Simulation summary

When CuAsTe2 (P3m1) is calculated with r2SCAN, on the structure from HSE06, the high-frequency dielectric constant calculated with r2SCAN is 37.72.
When a freestanding sheet of NiBr2 (bilayer, one layer rotated by 180°, Br directly above Br) is calculated with LDA, the largest atomic spin magnetic moment is 1.338 μB.
When HfO2: monoclinic HfO2 with 1 O and 2 Ta added, and 2 Hf removed, in charge state +1, structure 8ec7c3 is calculated with PBEsol, the relative energy (starting structure = 0) is -1.98 eV.
We ran r2SCAN+rVV10 on Hg3SnF6 (R-3) and found that its mass density is 8.10 g cm⁻³, its signed distance to the hull of all other phases (positive above) is 6 meV per atom and its cohesive energy (E_coh) is 3.04 eV/atom.
When Zr2Be2I (P-6m2) is calculated with r²SCAN, the computed Eg is 0.00 eV.
We ran PBEsol on beta-NiAl and found that its electronic DOS in a window of about ±0.2 eV centered on the Fermi energy is 0.414 states/eV per atom, its average band velocity magnitude at EF is 7.350 10⁵ m/s, its Hill shear modulus is 77.81 GPa, its VRH-averaged elastic modulus E is 203.0 GPa, its C11 is 221.8 GPa and its C12 is 149.1 GPa. Measurements on it find a shear modulus of 76 GPa, a Young's modulus of 184 GPa (single crystal, aggregate average of measured single-crystal constants), a C11 of 211.5 GPa (B2) and a C12 of 135.4 GPa (single crystal).
We ran r²SCAN on skutterudite RhSb3 and found that its mass density is 7.71 g cm⁻³, its signed distance to the hull of all other phases (positive above) is -65 meV per atom and its cohesive energy (E_coh) is 3.71 eV/atom. As measured, it has a density of 7.9 g/cm³ (skutterudite, 298 K, X-ray density).
When ScIn2GaO6 (R3) (uniaxial [1-100] strain of +2%) is calculated with HSE06, the computed Eg is 3.99 eV.